Calculated properties

SevenNet-l3i5 (machine-learned potential) predicts that D022 VPd3 (shear strain of +1.5% between the [100] and [001] directions) (remark: without LO-TO splitting) has a highest zone-center phonon frequency of 229 cm⁻¹. r2SCAN meta-GGA predicts that Co2Si-type dinickel germanide has a plasma frequency of 4.16 eV, a rms Fermi velocity of 3.78 ×10⁵ m/s, a resistivity times mean free path of 12.2 ×10⁻¹⁶ Ω m², a lowest plasma frequency of 3.96 eV, a highest plasma frequency of 4.28 eV and a resistivity times mean free path along best axis of 11.2 ×10⁻¹⁶ Ω m². r²SCAN with HSE06 band edges predicts that a Li dopant on a Sr site (LiSr) in Sr5Ti2N6 (space group C2/c) (8f position, fractional coordinates 0.04, 0.24, 0.0, synthesis conditions most favouring the defect) (remark: further charges may be stable) has a formation energy with Fermi level at valence band top (charge 0) of 2.52 eV and a formation energy with Fermi level at valence band top (charge -1) of 2.97 eV. r2SCAN meta-GGA predicts that Zr4CoIr (space group I422) has a field gradient Vzz (Zr) of 9.67 ×10²¹ V/m², a field gradient's asymmetry (Zr) of 0.88, a quadrupole coupling size (Zr) of 41.1 MHz, a highest NQR line (Zr) of 11.1 MHz, a field gradient Vzz (Co) of -3.48 ×10²¹ V/m² and a field gradient's asymmetry (Co) of 0.13. r2SCAN meta-GGA gives Ba2MgPd4In3 (space group P-4m2) an interband ε2 (3 eV) of 7.0 and an interband ε2 (5 eV) of 3.8. r²SCAN+rVV10 predicts that YbZn2Sb2 (space group P-3m1) has a field gradient Vzz (Zn) of 0.35 ×10²¹ V/m², a field gradient's asymmetry (Zn) of 0.00, a quadrupole coupling size (Zn) of 1.04 MHz, a highest NQR line (Zn) of 0.311 MHz, a field gradient Vzz (Sb) of -4.32 ×10²¹ V/m² and a field gradient's asymmetry (Sb) of 0.00. r²SCAN+U predicts that Rb3CuPd2F9 (space group C2/m) has an energy above hull of 10 meV/atom and a density of 5.13 g/cm³. r²SCAN+rVV10 gives R-3m PtCoO2(01-12) on I4/mmm TiH2(101) a work of separation of 2.61 J/m², a shortest distance across of 1.77 Å and a contact potential of 0.976 eV. r2SCAN meta-GGA gives Zn3BeS4 (space group I-42m) (calculated at 300 K) a lattice thermal conductivity of 19 W/(m K), an isotopically pure lattice thermal conductivity of 20 W/(m K), a lattice thermal conductivity in 100 nm grains of 6.3 W/(m K), a lattice thermal diffusivity of 9.7 mm²/s, an isochoric heat capacity of 1.97 MJ/(m³ K) and a heat capacity weighted anharmonic linewidth percent of frequency of 0.74. PET-OMAD-S (machine-learned potential) gives Nb3Pd (space group Pm-3n) a lowest optical phonon at the zone centre (negative if imaginary) of 106.8 cm⁻¹. r2SCAN meta-GGA predicts that the Pd–ZnS (110) interface has an interface energy of 0.736 J/m². HISS gives HfTi2V6Mn3 (space group Immm) (-3.6% biaxial strain in the (001) plane) a density of states within about 0.4 eV of the Fermi level of 0.578 states/eV per atom, an energy relative to the unstrained cell of 49.62 meV/atom and a mean in-plane stress, positive in tension of -16.89 GPa. r2SCAN meta-GGA gives Pt2InSn (space group Pmmn) an interband ε2 (0.5 eV) of 21, an interband ε2 (0.75 eV) of 9.1, an interband ε2 (1 eV) of 9.3, an interband ε2 (1.25 eV) of 15, an interband ε2 (1.5 eV) of 18 and an interband ε2 (2 eV) of 9.3. r2SCAN meta-GGA gives TeO2 (space group P-421m) a volume of 17.6 Å³ per atom. When TeO2 (P41212) is measured, the volume is 14.70 Å³/atom (diffraction). PBEsol + spin-orbit coupling gives Hf2NbTe2 (space group I4/mmm) a plasma energy of 3.5 eV, a root mean square Fermi speed of 0.49 ×10⁶ m/s, a coupling weighted logarithmic mean phonon energy of 14 meV, a coupling weighted root mean square phonon energy of 16 meV, a lambda times mean square phonon energy of 89 meV² and a phonon energy below which half of lambda lies of 16 meV. r2SCAN meta-GGA gives CaPt4P2 (space group P42/mnm) a resistivity times mean free path along worst axis of 21.3 ×10⁻¹⁶ Ω m².